Simulation summary

[r2SCAN+D3(BJ)] BrH3Si (space group Cmc21), at 4 GPa: lowest optical phonon at the zone centre (negative if imaginary) = 55.34 cm⁻¹
[r2SCAN+rVV10] ZnGeP2 (110)/NaHoS2 (10-14) interface: work of separation = 0.654 J/m², shortest distance across = 2.37 Å, interface dipole = 1.24 eV
[r2SCAN + spin-orbit coupling] calcium rhodium germanide CaRh2Ge2 (space group I4/mmm) (remark: The undoped crystal's own electrons and holes change the coefficient by 10 μV/K or more up to 10²¹ per cm³ at 300 K, up to 10²¹ at 600 K and up to 10²¹ at 900 K, and the second set's often at heavier doping and lower temperature too. Those values hang on the overlap, and on giving electrons and holes the same relaxation time. HSE06 gives these bands no gap): undoped Seebeck coefficient with scattering by density of states (300 K) = 7 μV/K, undoped Seebeck coefficient with scattering by density of states (600 K) = 10 μV/K, undoped Seebeck coefficient with scattering by density of states (900 K) = 13 μV/K
[r2SCAN] FHf12N15Zr4 (space group P-3m1), nonmagnetic calculation: formation energy = -1.88 eV per atom
[r2SCAN] Mg-Ag-Zn compound MgAg2Zn10 (space group Fmmm): elastic constant (C11) = 119 GPa, elastic constant (C12) = 60.0 GPa, elastic constant (C13) = 65.4 GPa, elastic constant (C22) = 135 GPa, elastic constant (C23) = 88.7 GPa, elastic constant (C33) = 99.5 GPa
[r2SCAN] Eu-Pt-Sn compound EuPtSn (space group Pnma): states at the Fermi level per eV per atom of its element (Eu 5d) = 0.37, states at the Fermi level per eV per atom of its element (Eu 4f) = 0.85, states at the Fermi level per eV per atom of its element (Pt 5d) = 0.20, states at the Fermi level per eV per atom of its element (Sn 5s) = 0.034, states at the Fermi level per eV per atom of its element (Sn 5p) = 0.49
[r2SCAN] Mg2VN3 (space group Cmc21): electron density of states mass = 1.6 m_e, effective density of conduction states at 300 K = 5.1e+19 per cm³, distance to the next conduction band = 0.11 eV, hole mass = 1.6 m_e, hole density of states mass = 3.6 m_e, effective density of valence states at 300 K = 1.7e+20 per cm³
[an independent-particle absorption spectrum (r2SCAN, shifted to HSE06's gap)] AlNb2O6 (space group P42/mnm): long-wave birefringence by independent particles = 0.580, spread of the onset of absorption between polarisations = 0.01 eV, long-wave refractive index by independent particles = 2.49, electronic permittivity by independent particles = 6.22, limiting solar efficiency of a film 50 nm thick = 15.7 %, theoretical height of the onset of absorption above the band gap = 0.03 eV
[r2SCAN] LiMnO4P (space group Cmcm), aluminum substituting for manganese, substitution level 1/4 (remark: not the ground state; doubtful: it includes the strain energy of another functional's geometry): substitution energy = 0.67 eV
[r2SCAN] Y-Ni-Zn-Ga compound Y2Ni4ZnGa3 (space group P-4m2): formation energy = -0.54 eV per atom
[r2SCAN+rVV10 with HSE06 band edges] ZnF2 (100) on In4Te3 (010): valence offset (film less substrate) = -4.63 eV, conduction offset (film less substrate) = 1.05 eV
[r2SCAN+U] AsBiNiO5 (space group P-1): volume = 13.1 Å³ per atom; vs expt.: volume 12.98 Å³/atom (diffraction)
[r2SCAN+rVV10] CaF2N2 (space group C2/m) (remark: elastically unstable): elastic constant (C44) = -1.0 GPa, elastic constant (C55) = 3.9 GPa, elastic constant (C66) = 20.7 GPa, elastic constant (C15) = -3.4 GPa, elastic constant (C25) = 3.0 GPa, elastic constant (C35) = 0.0 GPa
[r2SCAN] manganese ruthenium silicide MnRu6Si5 (space group Cmmm), (010) surface, terminated by Ru2Si2 over MnRu2Si: outer atoms move out from slab middle (Ru) = -0.10 Å
[r2SCAN] HfZrO4 (space group Pc), interstitial O next to interstitial O, an ordered alloy (remark: the host may rearrange around O_i(+2)): binding energy (positive if they attract) (O_i(0) + O_i(+2) → O_i–O_i(+2)) = 0.35 eV
[r2SCAN+U] F4FrNbNiO2 (space group C2): energy above hull = 0.0 meV/atom, density = 5.48 g/cm³, formation energy with spin-orbit coupling = -2.874 eV/atom
[HSE06] FeCo2Pt3 (space group Cmmm): theoretical band gap = 0.00 eV
[r2SCAN] ZrMn6Ge6 (space group P6/mmm), dilute Hf solute (remark: it replaces Zr): heat of solution at saturation = 0.04 eV, change of volume = -1.2 Å³ per solute atom
[r2SCAN] PS3Sc4 (space group Pm-3m): mean Bader charge (Sc) = 1.66 e, mean Bader charge (P) = -1.89 e, mean Bader charge (S) = -1.58 e
[r2SCAN] cadmium oxide CdO (space group Fm-3m): shear modulus (Hill average) = 53.90 GPa, Young's modulus (Hill average) = 144.4 GPa, energy relative to the wurtzite structure = -79.57 meV/atom, Poisson's ratio (Hill average) = 0.340, longitudinal speed of sound in a polycrystal = 5.237 km/s, transverse speed of sound in a polycrystal = 2.581 km/s
[r2SCAN] La3InO6 (space group Cmc21): electronic permittivity by r2SCAN = 4.21
[r2SCAN] Ti3TaRh (space group C2/m): field gradient Vzz (Ta) = 18.7 ×10²¹ V/m², field gradient's asymmetry (Ta) = 0.20, quadrupole coupling size (Ta) = 1431 MHz, highest NQR line (Ta) = 305 MHz, field gradient Vzz (Rh) = -3.53 ×10²¹ V/m², field gradient's asymmetry (Rh) = 0.97
[r2SCAN+rVV10] anti-Th3P4-type Sb3Y4, (110) surface, terminated by Sb over Y and, on the other side, terminated by Y over Sb: mean surface energy = 1.15 J/m², mean tensile surface stress averaged over directions = 0.5 N/m
[the RPA on the spins' coupling (on r2SCAN+U's orbitals)] CuCrF8 (space group P-1): lead of parallel spins by the RPA = -52 meV per magnetic atom